DFT results

Q: What does r2SCAN give for monoclinic FeCo<sub>6</sub>Si<sub>3</sub> in P2<sub>1</sub>/m?
A: The energy above hull is 75 meV/atom, the cohesive energy is 4.99 eV/atom, the states at Fermi level is 0.22 per eV per atom, the unenhanced Sommerfeld coefficient is 5.3 mJ/(mol K²) and the density is 7.67 g/cm³.

Task: estimate the PBEsol+DMFT result for tetragonal LaCo<sub>2</sub>Zn<sub>2</sub> in I4/mmm (at the lattice parameters of LaPt<sub>2</sub>Zn<sub>2</sub>).
Answer: electronic heat capacity coefficient γ 45.645 mJ/(mol K²)

Task: estimate the PBEsol+DMFT result for tetragonal Sr<sub>2</sub>NbO<sub>4</sub> in I4/mmm (-1% uniaxial deformation along [110]).
Answer: electronic heat capacity coefficient γ 13.377 mJ/(mol K²)

Q: What does PBEsol+DMFT give for orthorhombic SrCuSe<sub>2</sub> in Cmcm?
A: The electronic heat capacity coefficient γ is 1.544 mJ/(mol K²).

Task: estimate the PBEsol+DMFT result for NiCN2 in P63/mmc (on the lattice of PbCN2).
Answer: electronic heat capacity coefficient γ 12.316 mJ/(mol K²)

Task: estimate the r2SCAN result for Co2P in Fm-3m.
Answer: energy above hull 0.0 meV/atom, cohesive energy 4.73 eV/atom, states at Fermi level 0.44 per eV per atom, unenhanced Sommerfeld coefficient 3.15 mJ/(mol K²) and density 7.43 g/cm³
When Co2P (Pnma) is measured, the density is 7.546 g/cm³ (x-ray).

Task: estimate the PBEsol+DMFT result for tetragonal Ta<sub>2</sub>MoW<sub>5</sub> in P-4m2.
Answer: electronic heat capacity coefficient γ 7.360 mJ/(mol K²)

Q: What does r2SCAN+rVV10 give for monoclinic La<sub>6</sub>SiAs<sub>2</sub>Se<sub>3</sub> in C2/m?
A: The energy above hull is 7 meV/atom, the cohesive energy is 5.64 eV/atom, the states at Fermi level is 0.33 per eV per atom, the unenhanced Sommerfeld coefficient is 9.4 mJ/(mol K²) and the density is 5.95 g/cm³.

Task: estimate the r2SCAN+rVV10 result for monoclinic La<sub>4</sub>PTe<sub>2</sub>S in P2/m.
Answer: energy above hull 0.0 meV/atom, cohesive energy 5.61 eV/atom, states at Fermi level 0.44 per eV per atom, unenhanced Sommerfeld coefficient 8.32 mJ/(mol K²), density 6.06 g/cm³ and formation energy with spin-orbit coupling -2.037 eV/atom

Q: What does r2SCAN give for monoclinic Ti<sub>3</sub>Ta<sub>2</sub>C<sub>4</sub> in C2/m?
A: The isochoric heat capacity (50 K) is 18.0 J/(mol K), the isochoric heat capacity (100 K) is 57.6 J/(mol K), the isochoric heat capacity (200 K) is 121.5 J/(mol K), the isochoric heat capacity (298 K) is 161.1 J/(mol K), the isochoric heat capacity (600 K) is 204.3 J/(mol K) and the isochoric heat capacity (1000 K) is 216.9 J/(mol K).

Q: What does r2SCAN give for tetragonal CoNi<sub>9</sub>Ge<sub>2</sub> in P4/mmm?
A: The energy above hull is 21 meV/atom, the cohesive energy is 4.68 eV/atom, the states at Fermi level is 0.60 per eV per atom, the unenhanced Sommerfeld coefficient is 16.8 mJ/(mol K²) and the density is 9.28 g/cm³.

Q: What does PBEsol give for CaPb3F8 in Pm-3m?
A: The mean electronic relative permittivity is 3.161, the mean linear thermal expansion coefficient at 300 K is 22.99 10⁻⁶/K, the mean Grüneisen parameter at 300 K is 2.273, the heat capacity at constant pressure at 300 K is 292.1 J/(mol K), the entropy at 298.15 K is 398.8 J/(mol K) and the long-wavelength refractive index (mean over directions) is 1.778.

Task: estimate the PBEsol+DMFT result for tetragonal W<sub>2</sub>RhAl in I4/mmm.
Answer: electronic heat capacity coefficient γ 6.616 mJ/(mol K²)

Q: What does r2SCAN give for orthorhombic Sr<sub>2</sub>IrPdIn<sub>4</sub> in Amm2?
A: The energy above hull is 1 meV/atom, the cohesive energy is 3.66 eV/atom, the states at Fermi level is 0.42 per eV per atom, the unenhanced Sommerfeld coefficient is 8.00 mJ/(mol K²), the density is 7.91 g/cm³ and the formation energy with spin-orbit coupling is -0.605 eV/atom.

Task: estimate the r2SCAN result for CaCuSi in Imm2.
Answer: energy above hull 2 meV/atom, cohesive energy 3.98 eV/atom, states at Fermi level 0.33 per eV per atom, unenhanced Sommerfeld coefficient 2.34 mJ/(mol K²) and density 4.00 g/cm³

Q: What does PBEsol+DMFT give for Hf3Pd2Ni2P4 in Pm?
A: The electronic heat capacity coefficient γ is 3.44 mJ/(mol K²).

Q: What does PBEsol+DMFT give for hexagonal Co<sub>3</sub>Ni<sub>2</sub>Ag in P-6m2?
A: The electronic heat capacity coefficient γ is 91.86 mJ/(mol K²).

Q: What does r2SCAN give for tetragonal La<sub>2</sub>Au<sub>2</sub>In in P4/mbm?
A: The energy above hull is 0.0 meV/atom, the cohesive energy is 4.32 eV/atom, the states at Fermi level is 0.68 per eV per atom, the unenhanced Sommerfeld coefficient is 8.05 mJ/(mol K²), the density is 9.77 g/cm³ and the formation energy with spin-orbit coupling is -0.919 eV/atom.

Q: What does r2SCAN give for orthorhombic ErSnGe in Cmcm (remark: 4f levels left out)?
A: The energy above hull is 0.0 meV/atom, the states at Fermi level is 0.39 per eV per atom, the unenhanced Sommerfeld coefficient is 2.76 mJ/(mol K²), the density is 8.60 g/cm³ and the formation energy with spin-orbit coupling is -0.649 eV/atom.

Task: estimate the PBEsol+DMFT result for tetragonal Mg<sub>6</sub>NiPtPd<sub>4</sub> in I4/mmm (+1.6% [001] uniaxial strain, lateral dimensions fixed).
Answer: electronic heat capacity coefficient γ 9.14 mJ/(mol K²)

Q: What does r2SCAN+U, quasi-harmonic to first order, at constant pressure, with the electrons' part, if any give for CaMoO3 in Pnma?
A: The heat capacity at constant pressure at 300 K by r2SCAN+U is 99.5 J/(mol K).

Q: What does r2SCAN give for monoclinic Cu<sub>2</sub>CdGeSe<sub>2</sub>S<sub>2</sub> in C2?
A: The isochoric heat capacity (50 K) is 67.2 J/(mol K), the isochoric heat capacity (100 K) is 124.8 J/(mol K), the isochoric heat capacity (200 K) is 172.0 J/(mol K), the isochoric heat capacity (298 K) is 185.6 J/(mol K), the isochoric heat capacity (600 K) is 196.0 J/(mol K) and the isochoric heat capacity (1000 K) is 198.4 J/(mol K).

Q: What does r2SCAN give for tetragonal Ti<sub>2</sub>V<sub>2</sub>Ir in I4/mmm?
A: The energy above hull is 54 meV/atom, the cohesive energy is 5.65 eV/atom, the states at Fermi level is 0.80 per eV per atom, the unenhanced Sommerfeld coefficient is 9.35 mJ/(mol K²), the density is 8.86 g/cm³ and the formation energy with spin-orbit coupling is -0.477 eV/atom.

Q: What does r2SCAN give for gamma-Ca2SiO4 in Pnma?
A: The bulk modulus at 0 K is 94 GPa, the bulk modulus at 300 K is 93 GPa, the heat capacity at constant pressure at 300 K is 126.7 J/(mol K) and the specific heat at 300 K is 0.736 J/(g K).
Experiment gives it a heat capacity of 30.27 cal/(mol K) (γ, 298 K). Experiment gives Ca2SiO4 (P21/c) a bulk modulus of 103 GPa (powder).

Task: estimate the PBEsol+DMFT result for orthorhombic CoSi in Pnma.
Answer: electronic heat capacity coefficient γ 4.600 mJ/(mol K²)
Experiment gives CoSi (P213) a Sommerfeld coefficient of 1.3 mJ/(mol K²).

Task: estimate the PBEsol+DMFT result for 1T-VS<sub>2</sub> in P-3m1 (+1.2% uniaxial deformation along [11-20]).
Answer: electronic heat capacity coefficient γ 10.704 mJ/(mol K²)

Task: estimate the r2SCAN result for tetragonal Ni<sub>9</sub>Sb<sub>2</sub>As in P4/mmm.
Answer: energy above hull 59 meV/atom, cohesive energy 4.24 eV/atom, states at Fermi level 0.92 per eV per atom, unenhanced Sommerfeld coefficient 26.0 mJ/(mol K²), density 9.66 g/cm³ and formation energy with spin-orbit coupling -0.087 eV/atom

Task: estimate the PBEsol+DMFT result for monoclinic RhCuSe<sub>4</sub> in P2/m.
Answer: electronic heat capacity coefficient γ 2.580 mJ/(mol K²)

Q: What does r2SCAN give for Sm3BeCrS7 in P63?
A: The vibrational entropy (50 K) is 32 J/(mol K), the vibrational entropy (100 K) is 103 J/(mol K), the vibrational entropy (200 K) is 238 J/(mol K), the vibrational entropy (298 K) is 338 J/(mol K), the vibrational entropy (600 K) is 535 J/(mol K) and the vibrational entropy (1000 K) is 684 J/(mol K).

Q: What does r2SCAN give for trigonal FePt<sub>2</sub>O<sub>6</sub> in P-31m?
A: The vibrational entropy (50 K) is 9.9 J/(mol K), the vibrational entropy (100 K) is 37.8 J/(mol K), the vibrational entropy (200 K) is 103.5 J/(mol K), the vibrational entropy (298 K) is 162.9 J/(mol K), the vibrational entropy (600 K) is 296.1 J/(mol K) and the vibrational entropy (1000 K) is 405.0 J/(mol K).

Q: What does r2SCAN give for orthorhombic Ni<sub>14</sub>IrGe in Amm2?
A: The energy above hull is 46 meV/atom, the cohesive energy is 4.78 eV/atom, the states at Fermi level is 1.08 per eV per atom, the unenhanced Sommerfeld coefficient is 40.6 mJ/(mol K²), the density is 10.24 g/cm³ and the formation energy with spin-orbit coupling is -0.018 eV/atom.

Q: What does r2SCAN give for cubic CaLaZn<sub>2</sub> in Fm-3m?
A: The energy above hull is 0.0 meV/atom, the cohesive energy is 2.56 eV/atom, the states at Fermi level is 0.75 per eV per atom, the unenhanced Sommerfeld coefficient is 7.08 mJ/(mol K²) and the density is 5.06 g/cm³.